Calculated properties

Within hybrid DFT (HSE06), the (V$_\text{Zr}$ + Hf$_\text{Zr}$) complex in baddeleyite (zirconia) (remark: Hf_Zr–v_Zr can rearrange into a lower defect) is found to have a net spin moment (charge -4) of 0 μB.

FeGeF$_6$ [P$\bar{1}$] was studied in r²SCAN+U, where its Neel temperature equals 2.2 K, its mean field temperature equals 4.1 K, its Curie Weiss temperature equals -6.1 K, its magnon bandwidth equals 0.69 meV and its fastest magnon speed equals 0.42 km/s.

Within r²SCAN+rVV10, Fm-3m Ir(111) on I4/mmm Ba2ZnN2(110) is found to have a shortest distance across of 2.03 Å and an interface dipole of 3.44 eV.

Within DFT (r2SCAN), RhZn2Ga [P63/mmc] is found to have a field gradient Vzz (Rh) of -7.29 ×10²¹ V/m², a field gradient's asymmetry (Rh) of 0.00, a field gradient Vzz (Zn) of -3.35 ×10²¹ V/m², a field gradient's asymmetry (Zn) of 0.00, a quadrupole coupling size (Zn) of 9.88 MHz and a highest NQR line (Zn) of 2.96 MHz.

Within r²SCAN+rVV10, the orthorhombic PtSi(101)/orthorhombic CoB(110) interface is found to have a work of separation of 3.41 J/m², a shortest distance across of 2.08 Å and a contact potential of -0.115 eV.

Ag$_2$CoV$_2$S$_6$ [C2/m] was studied in r²SCAN shifted to the HSE06 gap, where its refractive index at long wavelengths equals 3.20, its electronic permittivity equals 10.2, its refractive index at 589 nm equals 3.24, its birefringence at long wavelengths equals 0.525, its birefringence at 589 nm equals 1.231 and its onset of direct absorption at 1 per μm equals 1.35 eV.

Within BLYP, monoclinic UFe4Al8 [C2/m] is found to have a density of states within about 0.4 eV of the Fermi level of 0.871 states/eV per atom, a spin polarisation near the Fermi level of 18.30 % and a largest spin moment on one atom of 1.656 μB. In the lab, UFe4Al8 (I4/mmm) shows an ordered moment of 1.08 μB (for Fe, the antiferromagnetic component of a canted Fe moment, at 4.2 K, by neutron diffraction, on a single crystal).

YZrCu [Cmcm] was studied in DFT (r2SCAN), where its absorption of a small sphere in water (400 to 700 nm) equals 17 μm²/μm³ and its absorption of a small sphere in water (700 to 1350 nm) equals 5.1 μm²/μm³.

HfSn(PO$_4$)$_2$ [C2/m] was studied in DFT (r2SCAN), where its field gradient Vzz (Hf) equals -18.8 ×10²¹ V/m², its field gradient's asymmetry (Hf) equals 0.25, its quadrupole coupling size (Hf) equals 1533 MHz, its highest NQR line (Hf) equals 327 MHz, its field gradient Vzz (Sn) equals -9.80 ×10²¹ V/m² and its field gradient's asymmetry (Sn) equals 0.51.

Within DFT (r2SCAN), MoRh2Cu [Pmmn] is found to have a reflectance (450 nm) of 64 %, a reflectance (550 nm) of 63 %, a reflectance (633 nm) of 62 % and a reflectance (650 nm) of 62 %.

Within DFT (r2SCAN), BiSeO [I4/mmm] (ε_[001] = +1%, uniaxial) is found to have a lowest optical phonon at the zone centre (negative if imaginary) of 50.87 cm⁻¹.

Within DFT (r2SCAN), Re$_2$SbO$_6$ [C2/c] is found to have a permittivity at 633 nm (ε1) of 1.9 and a permittivity at 633 nm (ε2) of 5.2.

Cd2GeSiAs4 [I-4] was studied in DFT (PBEsol) (remark: without LO-TO splitting), where its highest zone-center phonon frequency equals 371 cm-1.

The (Y$_\text{Al}$ + Ge$_\text{Al}$) complex in AlN (aluminum nitride) was studied in DFT (r2SCAN) (remark: the host may rearrange around Ge_Al–Y_Al(-1); the host may rearrange around Ge_Al–Y_Al(-2); some electrons of Ge_Al–Y_Al(-2) may be the host's own; a lower state of Ge_Al–Y_Al(-2) may be missing), where its transition level above valence band (-1/-2) equals 4.97 eV.

AgBi6S9 [C2/m] was studied in r²SCAN+rVV10, where its shear modulus equals 19 GPa and its Young's modulus equals 50 GPa.

Within r²SCAN+U, the (001) surface of MnPO4·H2O [C2/c] (ending in half a plane of Mn over O, from the bulk band edges) is found to have a surface ionization energy of 7.49 eV.